DFT results

r²SCAN+rVV10 run on C16H12FeO2Se in P-1 finished: atomic volume = 10.7 A^3/atom
SCAN+rVV10 run on RuIr2 in P-3m1 finished: atomic volume = 13.5 A^3/atom
HSE06+D3(BJ) run on C8H8OS2 in P-1, (001)-plane biaxial strain: +0.5% finished: atomic volume = 10.4 A^3/atom [observed: unstrained C8H8OS2 (P-1): volume = 10.56 Å³/atom (123 K, diffraction)]
r2SCAN run on ZnCd2Se3 in P3m1, -1% axial strain in the [0001] direction finished: atomic volume = 26.6 A^3/atom
r²SCAN+rVV10 run on FrPaZrTe5 in Pmma finished: atomic volume = 35.2 A^3/atom
PET-OMat-S (machine-learned potential) run on ordered CsMg0.5Cd0.5Sb0.5As0.5 in I2_12_12_1 finished: atomic volume = 35.5 A^3/atom
r2SCAN run on ordered Cs0.5Rb0.5PS3 in Pmmn finished: atomic volume = 30.0 A^3/atom
r²SCAN+U run on CrP2O7 in P2_1/c finished: atomic volume = 12.2 A^3/atom